Calculated properties

* Ac2 Cd1 Mn1 O6 (space group C2/m): HSE06 largest sphere-integrated Mn moment magnitude 2.66 Bohr magnetons
* Ca1 O14 P4 V2 (space group P-1): HSE06 largest sphere-integrated V moment magnitude 1.54 Bohr magnetons
* Fe4 Ni1 O8 Zn1 (space group R3m): HSE06 largest sphere-integrated Fe moment magnitude 4.01 Bohr magnetons, largest sphere-integrated Ni moment magnitude 1.69 Bohr magnetons, largest sphere-integrated O moment magnitude 0.32 Bohr magnetons
* Mn1 O8 Sn1 Sr4 (space group P4/mmm): HSE06 largest sphere-integrated Mn moment magnitude 2.64 Bohr magnetons
* O7 Sc2 V2 (space group Fd-3m): HSE06 largest sphere-integrated V moment magnitude 0.81 Bohr magnetons
* O3 V1 (space group C2/m): HSE06 largest sphere-integrated O moment magnitude 0.56 Bohr magnetons
* Ca1 Ni3 O14 P4 (space group P2_1/c): HSE06 largest sphere-integrated Ni moment magnitude 1.75 Bohr magnetons; vs measured: ordered moment 1.96 μB (monoclinic trimer chain, for Ni, 1.5 K, powder neutron diffraction)
* Br8 Fe2 Ni1 (space group C2/m): HSE06 largest sphere-integrated Fe moment magnitude 3.89 Bohr magnetons, largest sphere-integrated Ni moment magnitude 1.62 Bohr magnetons, largest sphere-integrated Br moment magnitude 0.18 Bohr magnetons
* Ac1 F8 Hg2 (space group I422): HSE06 largest sphere-integrated Hg moment magnitude 0.17 Bohr magnetons
* C30H16CuN6O2 (space group P-1): HSE06 largest sphere-integrated Cu moment magnitude 0.71 Bohr magnetons
* Tl2UCl6 (space group P21/c): HSE06 largest sphere-integrated U moment magnitude 1.87 Bohr magnetons
* Ba4 Fe3 O10 (space group I4/mmm): HSE06 largest sphere-integrated Fe moment magnitude 3.79 Bohr magnetons
* Cr1 K3 O4 (space group Fmm2): HSE06 largest sphere-integrated Cr moment magnitude 0.78 Bohr magnetons
* Br3 Cu2 Se1 (space group C2/m): HSE06 largest sphere-integrated Cu moment magnitude 0.34 Bohr magnetons, largest sphere-integrated Br moment magnitude 0.10 Bohr magnetons
* NdCrO3 (space group Pnma): HSE06 (remark: 4f moments left out) largest sphere-integrated Cr moment magnitude 2.41 Bohr magnetons; vs measured: ordered moment 2.55 μB (for Cr, 4.2 K)
* Fe1 O6 Ra2 Sb1 (space group Fm-3m): HSE06 largest sphere-integrated Fe moment magnitude 4.08 Bohr magnetons